## antifluorite potassium hexachloroplatinate(IV)
r2SCAN+rVV10 results
Pugh's ratio B/G: 1.89
compressional wave velocity: 3.21 km/s
S-wave velocity V_S: 1.79 km/s
average elastic wave velocity v_m: 1.99 km/s
Debye characteristic temperature: 203 K
κ_L,min: 0.44 W/mK

## Ba1 Nb1 S6 Ta1 (No. 143)
r2SCAN+rVV10 and r2SCAN results
main Raman peak position: 122 cm-1
percentage of the total Raman spectral area in the strongest line: 23
Raman scattering efficiency S of the strongest mode: 6800 ×10⁻⁹ per cm per sr
differential Raman cross section per unit volume summed over all lines: 30000 ×10⁻⁹ per cm per sr
directionally averaged high-frequency permittivity: 8.37

## NaBaB9O15 (R3c)
r²SCAN results
E_hull: 0.0 meV per atom
cohesion energy: 6.60 eV per atom
density: 2.66 g/cm3

## Sr2Au2Sn (Immm)
r²SCAN results
G: 22.6 GPa
Young modulus: 59.3 GPa
Poisson's ratio: 0.31
density: 8.32 g/cm3
incompressibility K: 52.3 GPa
Ranganathan–Ostoja-Starzewski anisotropy index: 0.38

## zinc oxide, Ga–vacancy complex (Ga(Zn)–Va(Zn))
HSE06 results
net magnetic moment of the defect with charge +1: 2 μB
net magnetic moment of the defect with charge 0: 1 μB
net magnetic moment of the defect with charge -1: 0 μB

## Ag2 Mg1 S4 Sn1 (No. 111), substitutional Al impurity at the Sn site (Al(Sn))
r2SCAN with HSE06 band edges results
trap level E_t − E_v (−/0): 0.08 eV
trap depth E_c − E_t (−/0): 1.51 eV

## 2H-WSe2 (P63/mmc)
HSE06 results
V/N: 23.0 Å³ per atom
experimental value: volume = 20.15 Å³/atom (diffraction)

## As2 Cs1 Mg3 P1 Zn1 (No. 25)
PBEsol results
remark: doubtful: two programs disagree under PBEsol
wavenumber of the lowest-lying optical phonon at the Brillouin zone centre (negative if imaginary): 16.25 cm-1

## BaGeF6 (R-3m), Ga on Ge's site, in the growth that favours it most
r2SCAN with HSE06 band edges results
remark: further charges may be stable
midgap formation energy: -0.83 eV

## ordered Ba0.75Sr0.25ClF (No. 99)
HSE06 results
calculated band gap: 6.75 eV

## Ir5 Y4 Zr1 (No. 123)
r²SCAN results
mean Bader atomic volume of yttrium: 13.7 Å³
mean Bader atomic volume of zirconium: 12.3 Å³
mean Bader atomic volume of iridium: 25.7 Å³

## Ca2 Ge1 Pd1 (No. 11)
r²SCAN results
electronic DOS at the Fermi energy: 0.25 per eV per atom

## Au2 Sn1 Th1 (No. 194), (10-10) surface plane
r²SCAN results
surface energy σ: 1.10 J/m2

## β-PbF2(110) on top of cubic InP(110)
r2SCAN+rVV10 results
work of separation per unit area: 0.830 J/m2
d_min (film–substrate): 2.13 Å
interface dipole: -0.931 eV

## La2ScMg5 (I4/mmm)
r²SCAN results
spectral width of the indefinite-permittivity range: 0.00 eV
⟨ε_2^inter⟩ (800–2500 nm): 42

## O1 S1 Zn2 (No. 122), self-trapped hole polaron
r²SCAN results
remark: no self-trapped carrier was found
trapping energy: 0.00 eV